Simulation summary

We ran the RPA on formation and cohesion (on PBEsol's orbitals) on Fe2P-type Pd2Si and found that its formation energy in the random phase approximation is -0.70 eV/atom and its RPA cohesive energy is 4.50 eV/atom. Experiment gives it a formation enthalpy of -240 kJ/mol (298 K).
When half-Heusler MgAuSn in F-43m is calculated with the RPA on formation and cohesion (on PBEsol's orbitals) (remark: from white Sn), the formation energy in the random phase approximation is -0.46 eV/atom.
When colquiriite AlCaLiF6 is calculated with the RPA on formation and cohesion (on PBEsol's orbitals), the formation energy in the random phase approximation is -3.78 eV/atom and the RPA cohesive energy is 4.86 eV/atom.
We ran the RPA on formation and cohesion (on PBEsol's orbitals) on CsCl-type GaRh and found that its formation energy in the random phase approximation is -0.74 eV/atom and its RPA cohesive energy is 4.78 eV/atom. Measurements on GaRh (Pm-3m) find a formation enthalpy of -146.4 kJ/mol (powder, high-temperature direct synthesis calorimetry).
We ran the RPA on formation and cohesion (on PBE's orbitals) on antifluorite Be2C and found that its formation energy in the random phase approximation is -0.36 eV/atom and its RPA cohesive energy is 4.81 eV/atom. Experimentally, Be2C (Fm-3m) has a formation enthalpy of -0.4042 eV/atom (298.15 K) and a cohesive energy of 5.12 eV per atom (cubic, atomization energy from thermochemical data at 298 K).